Calculations on Cs2SrPbCl6 (Fm-3m) with HSE06+BSE yield an Eb (lowest direct exciton) of 0.819 eV, a lowest bright exciton energy of 4.489 eV and a refractive index n at 589 nm with electron-hole interaction of 1.884.
Calculations on anticotunnite dilithium oxide (under uniaxial strain of +1% in the [010] direction) with HSE06+BSE yield an Eb (lowest direct exciton) of 0.938 eV, a lowest bright exciton energy of 6.472 eV and a refractive index n at 589 nm with electron-hole interaction of 1.810. When unstrained Li2O (Fm-3m) is measured, the refractive index is 1.644 (at 589 nm, handbook value).
With HSE06+BSE, we obtain for CaSc2ZrO6 (R3) an Eb (lowest direct exciton) of 0.909 eV, a lowest bright exciton energy of 5.298 eV and a refractive index n at 589 nm with electron-hole interaction of 2.132.
Calculations on Ca2SnF8 (C2/m) (on the lattice of Sr2SnF8) with HSE06+BSE yield an Eb (lowest direct exciton) of 2.167 eV, a lowest bright exciton energy of 5.032 eV and a refractive index n at 589 nm with electron-hole interaction of 1.518.
With HSE06+BSE, we obtain for Mg2YbWO6 (R3) (at the lattice parameters of Mg2ScWO6) an Eb (lowest direct exciton) of 1.302 eV, a lowest bright exciton energy of 3.998 eV and a refractive index n at 589 nm with electron-hole interaction of 2.141.
Calculations on the (1 0 1) α-sodium tetrahydroaluminate surface (4.5 Å thick film) with HSE06+BSE yield an Eb (lowest direct exciton) of 2.173 eV and a lowest bright exciton energy of 4.023 eV.
With HSE06+BSE, we obtain for Cs2HfF4Cl2 (C2/m) an Eb (lowest direct exciton) of 2.384 eV, a lowest bright exciton energy of 4.878 eV and a refractive index n at 589 nm with electron-hole interaction of 1.703.
With HSE06+BSE, we obtain for ordered Sn0.5Si0.5O2 (I-4) (+4.5% (001) biaxial strain) an Eb (lowest direct exciton) of 1.556 eV, a lowest bright exciton energy of 4.025 eV and a refractive index n at 589 nm with electron-hole interaction of 1.682.
Calculations on zirconium(IV) molybdate (ZrMo2O8) (P-3m1) (under uniaxial strain of +2% in the [11-20] direction) with HSE06+BSE (remark: doubtful: the cells may differ in a second way, such as a distortion that only some of them made, so their differences needn't come from the stated change) yield an Eb (lowest direct exciton) of 0.928 eV, a lowest bright exciton energy of 3.536 eV and a refractive index n at 589 nm with electron-hole interaction of 2.243.
Calculations on ordered BCl0.5Br2.5 (Pm) with G0W0+BSE yield an Eb (lowest direct exciton) of 2.904 eV, a lowest bright exciton energy of 5.556 eV and a refractive index n at 589 nm with electron-hole interaction of 1.682.
Calculations on Ag2ScF5 (Immm) (at 6 GPa) with HSE06+BSE yield an Eb (lowest direct exciton) of 1.388 eV.
Calculations on scheelite-type yttrium vanadate (-1.2% (100) biaxial strain) with HSE06+BSE yield an Eb (lowest direct exciton) of 0.982 eV, a lowest bright exciton energy of 3.811 eV and a refractive index n at 589 nm with electron-hole interaction of 2.267. As measured, unstrained YVO4 (tetragonal, I41/amd) has a refractive index of 2.1 (single crystal, average index).
With HSE06+BSE, we obtain for scheelite-type barium molybdate(VI) (I41/a) (-1.5% (001) biaxial strain) an Eb (lowest direct exciton) of 2.024 eV, a lowest bright exciton energy of 3.906 eV and a refractive index n at 589 nm with electron-hole interaction of 1.956.
Calculations on Ca2HgO2I2 (C2/m) with HSE06+BSE yield an Eb (lowest direct exciton) of 0.483 eV, a lowest bright exciton energy of 3.271 eV, a reflectivity at 589 nm of 15.95 % and a n(589 nm) of 2.330.
With HSE06+BSE, we obtain for lead(II) oxalate (PbC2O4) (C2/c) (-0.8% (010) biaxial strain) an Eb (lowest direct exciton) of 1.469 eV, a lowest bright exciton energy of 3.092 eV and a refractive index n at 589 nm with electron-hole interaction of 2.093.
Calculations on magnesium hexafluorostannate (MgSnF6) (Fm-3m) with HSE06+BSE yield an Eb (lowest direct exciton) of 2.642 eV, a lowest bright exciton energy of 5.601 eV and a refractive index n at 589 nm with electron-hole interaction of 1.431.